{"formula": "Cd4Ag4Bi3Sb", "sg": "I4mm, #107", "xc": "rMS-RPBEl", "atomic volume [Å3/atom]": 24.0}
{"formula": "ScVO3", "sg": "Pnma", "xc": "HSE06", "HSE06 BTE mean free path Λ_50 at 50% thermal conductivity accumulation at 300 K [nm]": 11.7, "fraction of the scattering of heat-carrying phonons arising from four-phonon (4ph) processes in an HSE06 Boltzmann transport calculation at 300 K [%]": 8.6, "ratio of polycrystalline to single-crystal lattice thermal conductivity for 50 nm grains at 300 K in HSE06 [%]": 73.1}
{"formula": "CaRuB", "sg": "P-6m2", "xc": "r²SCAN", "reflectivity for light of wavelength 450 nm [%]": 47, "reflectivity for light of wavelength 550 nm [%]": 52, "reflectivity for light of wavelength 633 nm [%]": 48, "reflectivity for light of wavelength 650 nm [%]": 47}
{"formula": "Rb2TlNO4", "sg": "Imm2", "xc": "r²SCAN", "softest optical mode frequency at q = 0 (negative if unstable) [1/cm]": 24.40, "relative permittivity ε_r (electronic contribution, averaged over directions)": 3.428, "directionally averaged long-wavelength refractive index": 1.851}
{"formula": "La6GeSb2", "sg": "Amm2, #38", "xc": "r²SCAN+rVV10", "magnetic moment [μ_B/atom]": 0.22}
{"formula": "Zr9Be8PbSi8Bi", "sg": "P3m1, #156", "xc": "GGA-PBEsol", "mass density [g/cc]": 6.01, "decomposition energy (negative if stable) [meV per atom]": 28, "D(E_F) [per eV per atom]": 0.22}
{"formula": "ScInS3", "sg": "Cmc21, #36", "xc": "HSE06", "remark": "without LO-TO splitting", "highest optical phonon frequency at Γ [1/cm]": 371}
{"formula": "cubic nickel oxide", "xc": "r²SCAN+U", "atomic volume [Å3/atom]": 9.2, "measured": "volume 9.12 Å³/atom (diffraction)"}
{"formula": "AgZn2InS4", "sg": "I-42m, #121", "case": "holes", "xc": "r²SCAN with spin–orbit coupling", "Seebeck coefficient α for a doping density of 1e+18/cm³ at 900 K [μV K⁻¹]": 769, "Seebeck coefficient α for a doping density of 1e+19/cm³ at 900 K [μV K⁻¹]": 571, "Seebeck coefficient α for a doping density of 1e+20/cm³ at 900 K [μV K⁻¹]": 375, "Seebeck coefficient α for a doping density of 1e+21/cm³ at 900 K [μV K⁻¹]": 191}
{"formula": "tin monosulfide", "sg": "Amm2, #38", "case": "Al_Sn (4-fold site), 4.17% Al doping", "xc": "optB88-vdW", "electronic density of states near the Fermi level (within about 0.4 eV) [states/eV per atom]": 0.123}
{"formula": "CsRbTiF6", "sg": "P312, #149", "xc": "r²SCAN", "DOS effective mass m_d* of the conduction band [m_0]": 41, "effective density of states at the conduction band edge at 300 K [per cm³]": 6.6e+21, "energy distance from the lowest conduction band to the next [eV]": 0.00, "m_dh* [m_0]": 19, "N_v at 300 K [per cm³]": 2.2e+21, "E(VB) − E(VB−1) [eV]": 0.00}
{"formula": "Ba5In2Al3Sn", "sg": "P-6m2", "xc": "r²SCAN", "L*": 74, "color coordinate a*": 4, "CIE 1976 b* coordinate": -1, "C* value in CIELAB color space": 4}
{"formula": "Sr4AlTaO8", "sg": "Cmmm", "xc": "r²SCAN", "DOS effective mass m_d* of the conduction band [m_0]": 1.9, "effective density of states at the conduction band edge at 300 K [per cm³]": 6.6e+19, "energy distance from the lowest conduction band to the next [eV]": 0.14, "m_h* [m_0]": 1.7, "m_dh* [m_0]": 2.3, "N_v at 300 K [per cm³]": 9e+19}
{"formula": "ZrPtGa2", "sg": "Cmcm, #63", "xc": "r²SCAN", "avg. Bader vol. (Zr) [Å³]": 14.7, "avg. Bader vol. (Pt) [Å³]": 22.7, "avg. Bader vol. (Ga) [Å³]": 14.9}
{"formula": "ScAlO2Cl2", "sg": "Pmm2, #25", "xc": "HSE06+D3", "softest optical mode frequency at q = 0 (negative if unstable) [1/cm]": 72.57}
{"formula": "HgZn4Ga16Ge3As24", "sg": "P2, #3", "case": "(001) surface plane", "xc": "r²SCAN", "H adsorption energy (r2SCAN) [eV]": -0.65, "O adsorption energy (r2SCAN) [eV]": 0.82, "r2SCAN adsorption energy of H relative to that of O [eV]": -1.47}